Experiment gives Tl2Mg(SO4)2·6H2O (P21/c) a density of 3.573 g/cm³ (293 K). At the DFT-r2SCAN level, Tl₂Mg(SO₄)₂·6H₂O in P2₁/c shows an energy above hull (E_hull) of 0.0 meV per atom, a cohesive energy Ec of 3.91 eV/atom, a density of 3.60 g/cc and an E_form (SOC) of -1.333 eV/atom.
According to DFT-r2SCAN, Zr₂RuPdSb₂ in I4̄2d has a compression modulus of 140 GPa.
At the PBEsol+DMFT at 600 K with a fixed double counting, paramagnetic level, FeCo₈ in I4/mmm (double counting: fixed, bands: pbesol, kelvin: 600) shows a DMFT-calculated electronic gap of the paramagnet of 0.0 eV, a largest long-lived local moment along one axis in paramagnetic DMFT of 2.32 Bohr magnetons and a maximum root-mean-square z component of the instantaneous local moment in DMFT of 2.64 Bohr magnetons.
According to r2SCAN+rVV10, Ba₄IrAu in C2/c has a volume of 43.9 Å3/atom.
According to DFT-HSE06, a Ca dopant on an Y site in YZnGa₂ in P4/mmm (1-in-8 replacement) has a substitution energy of 1.33 eV.
Measurements on C5H3N3 (P212121) find a volume of 11.79 Å³/atom (295 K, diffraction). According to r2SCAN+rVV10, C₅H₃N₃ in P2₁2₁2₁ has a volume of 10.6 Å3/atom.
At the DFT-r2SCAN level, LaAuSi₂ in Cmcm shows a volume of 20.7 Å3/atom.
At the r2SCAN+rVV10 level, K2Cu2Te5 in Cmcm shows a B/G of 1.69, a longitudinal wave speed cL of 3.08 km/s, a vt of 1.77 km/s, a Debye sound velocity vD of 1.97 km/s, a Debye temperature θD of 191 K and a minimal lattice thermal conductivity (k_min) of 0.39 W/(m·K).